DFT results

As measured, AuIn2 (Fm-3m) has a Sommerfeld coefficient of 3.15 mJ/(mol K²).
Q: What does DFT (r2SCAN) give for blue gold (AuIn2)?
A: The superconducting gap Δ is 0.025 meV, the λL is 31 nm, the superconducting coherence length is 7400 nm, the renormalized Sommerfeld coefficient γ0(1 + λep) is 3.3 mJ/(K² mol of formula units), the density of states at the Fermi level for both spins is 0.33 per eV per atom and the plasma frequency ωp is 7.5 eV.

As measured, LaIrSi (P213) has a Sommerfeld coefficient of 2.799 mJ/(mol K²) (at a low temperature, from the heat capacity, on a polycrystal).
Task: estimate the PBEsol + SOC result for LaIrSi [P2_13, No. 198].
Answer: superconducting gap Δ 0.019 meV, λL 110 nm, superconducting coherence length 2600 nm, renormalized Sommerfeld coefficient γ0(1 + λep) 3.5 mJ/(K² mol of formula units), density of states at the Fermi level for both spins 0.35 per eV per atom and plasma frequency ωp 2.2 eV

In the lab, YPtIn (P-62m) shows a Sommerfeld coefficient of 6.69 mJ/(mol K²) (roughly, on a single crystal).
Q: What does PBEsol + SOC give for YPtIn [P-62m, No. 189]?
A: The superconducting gap Δ is 0.15 meV, the relative spread of SC gap values is 33 %, the λL is 72 nm, the superconducting coherence length is 300 nm, the renormalized Sommerfeld coefficient γ0(1 + λep) is 8.7 mJ/(K² mol of formula units) and the density of states at the Fermi level for both spins is 0.81 per eV per atom.

In experiments on SrPt4Ge12 (Im-3), the Sommerfeld coefficient is 41 mJ/(mol K²) (filled skutterudite, specific heat).
Q: What does PBEsol + SOC give for SrPt4Ge12 [Im-3]?
A: The superconducting gap Δ is 0.77 meV, the relative spread of SC gap values is 16 %, the λL is 83 nm, the superconducting coherence length is 59 nm, the renormalized Sommerfeld coefficient γ0(1 + λep) is 35 mJ/(K² mol of formula units) and the density of states at the Fermi level for both spins is 0.47 per eV per atom.

Experiment gives SnAs (Fm-3m) a Sommerfeld coefficient of 2.18 mJ/(mol K²).
Task: estimate the PBEsol + SOC result for NaCl-type SnAs.
Answer: superconducting gap Δ 0.12 meV, λL 27 nm, superconducting coherence length 1800 nm, renormalized Sommerfeld coefficient γ0(1 + λep) 2.2 mJ/(K² mol of formula units), density of states at the Fermi level for both spins 0.32 per eV per atom and plasma frequency ωp 8.9 eV

In the lab, RuB2 (Pmmn) shows a Sommerfeld coefficient of 1.65 mJ/(mol K²) (from 0.085 to 3 K, from the heat capacity, on a polycrystal).
Task: estimate the DFT (r2SCAN) result for RuB2 [Pmmn, No. 59].
Answer: superconducting gap Δ 0.074 meV, relative spread of SC gap values 150 %, λL 64 nm, superconducting coherence length 1000 nm, renormalized Sommerfeld coefficient γ0(1 + λep) 1.8 mJ/(K² mol of formula units) and density of states at the Fermi level for both spins 0.18 per eV per atom

Experimentally, LaRhSn (P-62m) has a Sommerfeld coefficient of 11.16 mJ/(mol K²) (from the heat capacity, on a single crystal).
Q: What does DFT (r2SCAN) give for LaRhSn [P-62m, No. 189]?
A: The superconducting gap Δ is 1.2 meV, the relative spread of SC gap values is 35 %, the λL is 100 nm, the superconducting coherence length is 22 nm, the renormalized Sommerfeld coefficient γ0(1 + λep) is 14 mJ/(K² mol of formula units) and the density of states at the Fermi level for both spins is 1.01 per eV per atom.

Experimentally, AuGa2 (Fm-3m) has a Sommerfeld coefficient of 2.7 mJ/(mol K²) (CaF2 type, low-temperature calorimetry).
Task: estimate the PBEsol + SOC result for AuGa2 [Fm-3m].
Answer: superconducting gap Δ 0.10 meV, λL 34 nm, superconducting coherence length 1500 nm, renormalized Sommerfeld coefficient γ0(1 + λep) 3.3 mJ/(K² mol of formula units), density of states at the Fermi level for both spins 0.31 per eV per atom and plasma frequency ωp 7.2 eV

In the lab, LaTe3 (Cmcm) shows a Sommerfeld coefficient of 1.1 mJ/(mol K²) (with the Fermi surface partly gapped by charge-density waves, from 1.9 to 3.7 K, from the heat capacity, on a single crystal).
Q: What does PBEsol + SOC give for LaTe3 [Cmcm, No. 63]?
A: The superconducting gap Δ is 0.11 meV, the λL is 44 nm, the superconducting coherence length is 1700 nm, the renormalized Sommerfeld coefficient γ0(1 + λep) is 3.1 mJ/(K² mol of formula units), the density of states at the Fermi level for both spins is 0.22 per eV per atom and the plasma frequency ωp is 5.4 eV.

When SrSnP (P4/nmm) is measured, the Sommerfeld coefficient is 2.769 mJ/(mol K²) (by heat capacity, on a single crystal).
Task: estimate the DFT (r2SCAN) result for SrSnP [P4/nmm, No. 129].
Answer: superconducting gap Δ 0.21 meV, relative spread of SC gap values 64 %, λL 60 nm, superconducting coherence length 520 nm, renormalized Sommerfeld coefficient γ0(1 + λep) 3.2 mJ/(K² mol of formula units) and density of states at the Fermi level for both spins 0.29 per eV per atom

Experimentally, CaIrSi3 (I4mm) has a Sommerfeld coefficient of 6.6 mJ/(mol K²) (from 0.35 to 5 K, by heat capacity, on single crystals).
Q: What does PBEsol + SOC give for CaIrSi3 [I4mm]?
A: The superconducting gap Δ is 0.35 meV, the relative spread of SC gap values is 36 %, the λL is 57 nm, the superconducting coherence length is 220 nm, the renormalized Sommerfeld coefficient γ0(1 + λep) is 7.1 mJ/(K² mol of formula units) and the density of states at the Fermi level for both spins is 0.39 per eV per atom.

Experimentally, ZrB12 (Fm-3m) has a Sommerfeld coefficient of 4.4 mJ/(mol K²) (at low temperatures, from the heat capacity, on a single crystal).
Q: What does DFT (r2SCAN) give for ZrB12 [Fm-3m]?
A: The superconducting gap Δ is 0.81 meV, the relative spread of SC gap values is 11 %, the λL is 39 nm, the superconducting coherence length is 180 nm, the renormalized Sommerfeld coefficient γ0(1 + λep) is 4.9 mJ/(K² mol of formula units) and the density of states at the Fermi level for both spins is 0.09 per eV per atom.

When Ni2ZrSn (Fm-3m) is measured, the Sommerfeld coefficient is 8.36 mJ/(mol K²) (Heusler).
Task: estimate the PBEsol + SOC result for Heusler Ni2ZrSn.
Answer: superconducting gap Δ 0.41 meV, relative spread of SC gap values 51 %, λL 66 nm, superconducting coherence length 120 nm, renormalized Sommerfeld coefficient γ0(1 + λep) 8.4 mJ/(K² mol of formula units) and density of states at the Fermi level for both spins 0.51 per eV per atom

In experiments on PdBi2 (C2/m), the Sommerfeld coefficient is 3.6 mJ/(mol K²) (from the heat capacity, on a single crystal).
Q: What does DFT (r2SCAN) give for α-PdBi2?
A: The superconducting gap Δ is 0.15 meV, the relative spread of SC gap values is 45 %, the λL is 52 nm, the superconducting coherence length is 690 nm, the renormalized Sommerfeld coefficient γ0(1 + λep) is 4.1 mJ/(K² mol of formula units) and the density of states at the Fermi level for both spins is 0.37 per eV per atom.

Experimentally, LaCuGa3 (I4mm) has a Sommerfeld coefficient of 4.2 mJ/(mol K²) (from 2 to 7 K, from the heat capacity, on a polycrystal).
Q: What does DFT (r2SCAN) give for LaCuGa3 [I4mm, No. 107]?
A: The superconducting gap Δ is 0.039 meV, the λL is 49 nm, the superconducting coherence length is 2800 nm, the renormalized Sommerfeld coefficient γ0(1 + λep) is 5.2 mJ/(K² mol of formula units), the density of states at the Fermi level for both spins is 0.31 per eV per atom and the plasma frequency ωp is 4.7 eV.

Measurements on Re (P63/mmc) find a Sommerfeld coefficient of 2.3 mJ/(mol K²) (hex).
Q: What does DFT (r2SCAN) give for hexagonal close-packed Re?
A: The superconducting gap Δ is 0.99 meV, the relative spread of SC gap values is 62 %, the λL is 35 nm, the superconducting coherence length is 80 nm, the renormalized Sommerfeld coefficient γ0(1 + λep) is 3.0 mJ/(K² mol of formula units) and the density of states at the Fermi level for both spins is 0.70 per eV per atom.